DFT results

pyrochlore Sc2Ge2O7; r²SCAN; mean atomic volume: 10.1 Å³ per atom
CaC2-I; r²SCAN; mean atomic volume: 16.0 Å³ per atom [experiment: CaC2 (P-1): volume = 16.32 Å³/atom (diffraction)]
Rh2IrO6 [No. 14]; r²SCAN; mean atomic volume: 10.5 Å³ per atom
cotunnite-type CaF2; PBEsol; mean atomic volume: 12.2 Å³ per atom [experiment: CaF2 (Fm-3m): volume = 13.59 Å³/atom (diffraction)]
Ni4GeSi3 [R3]; PBEsol; mean atomic volume: 11.5 Å³ per atom
FeBe3 [Pm-3m], no spin; PBE; mean atomic volume: 8.3 Å³ per atom
half-Heusler LiInSn; r2SCAN+rVV10; mean atomic volume: 24.9 Å³ per atom [experiment: volume = 24.80 Å³/atom (diffraction)]
ordered Zr0.5Ti0.5O2 [No. 123]; rigid-ion Morse (force field); mean atomic volume: 10.5 Å³ per atom
Zr2MoN [No. 194]; PBEsol; mean atomic volume: 15.5 Å³ per atom
Cs2AuInF6 [No. 225]; r²SCAN; mean atomic volume: 19.0 Å³ per atom
Na [No. 229]; r²SCAN; mean atomic volume: 37.7 Å³ per atom [experiment: volume = 39.49 Å³/atom (293 K, diffraction)]
La3Ir8Ag [R3m], -0.75% biaxial strain in the (0001) plane; PET-MAD-S 1.6 (machine-learned potential); mean atomic volume: 18.5 Å³ per atom